1. B2 YZn, +2% biaxial strain parallel to (001): DFT-PBEsol volume per atom 22 Å³/atom; vs expt.: unstrained YZn (Pm-3m): volume = 22.56 Å³/atom (diffraction)
2. SrMgSi [Pnma]: hybrid DFT (HSE06) calculated band gap 0.4 eV
3. Mn$_2$Rh$_4$SnSb [R$\bar{3}$m, No. 166]: DFT (r2SCAN) r.m.s. velocity on the Fermi surface 6.05 10⁵ m/s, squared plasma energy (ħω_p)² of the majority spin channel less that of the minority channel 17.1 eV²
4. KRuF$_6$ (potassium hexafluororuthenate(V)) [R$\bar{3}$m, No. 166]: HSE06@PBE calculated band gap 3.5 eV
5. KBiS$_2$ (potassium bismuth sulfide) [R$\bar{3}$m, No. 166], at the lattice parameters of TlBiS$_2$: DFT-PBE (remark: doubtful) hole conductivity effective mass (directional harmonic mean) 1.986 m_e
6. NaBF$_4$ (sodium fluoroborate) [Pmn2$_1$, No. 31]: DFT (LDA) magnetic moment 0.0 μ_B/atom
7. Cs$_2$Co$_2$O$_5$ [C2/m, No. 12]: r2SCAN+U heat of formation -1.1 eV/atom
8. MgZn$_5$O$_6$ [R3, No. 146], -2% biaxial strain parallel to (0001): DFT-PBEsol strain along the (0001) plane normal 2.014 %
9. A15 V$_3$Ir [Pm$\bar{3}$n, No. 223]: SevenNet-0 (machine-learned potential) heat of formation -0.5 eV/atom
10. TcN [P42/mmc]: DFT-PBE ρ 8.32 g/cm³, energy relative to competing phases 446 meV atom⁻¹, energy of cohesion 5.74 eV/atom, total DOS at the Fermi energy 0.74 per eV per atom
11. CrB-type ScSi [Cmcm]: DFT-PBEsol lowest principal resistivity ρ$_{min}$ at 300 K (phonon scattering only) 8.58 μΩ·cm, maximum-to-minimum directional resistivity ratio 5.23, 300 K nanowire resistivity for a square cross section 8 nm on a side 13.3 μΩ·cm
12. NaAg$_2$TaS$_4$ [I$\bar{4}$2m, No. 121]: hybrid DFT (HSE06) calculated band gap 2.1 eV
13. MgZnTi$_2$O$_6$ [R$\bar{3}$, No. 148]: DFT (r2SCAN) (remark: the crystal is unstable) negative of the energy of reaction with solid silicon 2.52 eV per Si atom
14. MnNbI$_6$ [P312, No. 149]: r2SCAN+U+rVV10 volume per atom 36 Å³/atom
15. MgTi$_2$I$_6$ [R$\bar{3}$m, No. 166]: r2SCAN+rVV10 ρ 4.85 g/cm³, energy relative to competing phases 1 meV atom⁻¹, energy of cohesion 3.28 eV/atom
16. CaGa$_2$P$_2$ [P6$_3$/mmc, No. 194]: hybrid DFT (HSE06) calculated smallest direct gap 1.58 eV